DFT results

We ran r2SCAN+U on In3V2F9 [R-3c, rhombohedral] and found that its theoretical least direct gap is 1.76 eV.
We ran HSE06 on CaCd2P2 [P-3m1, trigonal] and found that its theoretical least direct gap is 1.65 eV. Experiment gives it a band gap of 1.58 eV (powder, photoluminescence).
We ran HSE06 on C32H24Cl2Cu2N4O6 [P-1, triclinic] and found that its theoretical least direct gap is 3.62 eV.
We ran an optimally tuned hybrid on bixbyite dysprosium(III) oxide (r²SCAN-relaxed geometry) (remark: 4f levels left out) and found that its theoretical least direct gap is 6.37 eV. Measurements on it find a band gap of 5.0 eV.
When monoclinic gallium sesquisulfide is calculated with HSE06, the theoretical least direct gap is 2.95 eV and the theoretical band gap with spin-orbit coupling is 2.95 eV. When it is measured, the band gap is 2.8 eV and the band gap is 3.2 eV.
We ran HSE06 on Cs2Ag3CeF12 [C2, monoclinic] and found that its theoretical least direct gap is 2.66 eV.
When Co3OF5 [P21] is calculated with r2SCAN+U, the theoretical least direct gap is 1.59 eV.
When MgMnGeO4 [Imma, orthorhombic] is calculated with HSE06, the theoretical least direct gap is 1.76 eV.